formula & space group & case & method & volume [Å3/atom] & lab value \\
\hline
Ba2Ni2As2N & C2/m & - & r2SCAN & 21 & - \\
Na$_4$C$_4$PN$_3$ & Fmm2 & - & r2SCAN & 18 & - \\
Nb$_2$Os & P-3m1 & - & PBEsol & 16 & - \\
Nb$_2$O$_5$ & P-1 & under 16 GPa & HSE06+D3 & 10 & Nb2O5 (C2/c) at ambient pressure: volume = 11.91 Å³/atom (diffraction) \\
B$_2$AsSb & R3m & - & HSE06 & 16 & - \\
bcc Ta & - & (111) in-plane biaxial strain of +0.5% & r2SCAN & 18 & unstrained Ta (Im-3m): volume = 18.06 Å³/atom (diffraction) \\
beta-Al$_2$TiO$_5$ & Cmcm & - & r2SCANh & 10 & - \\
TiMnAs & P-62m & - & r2SCAN & 15 & - \\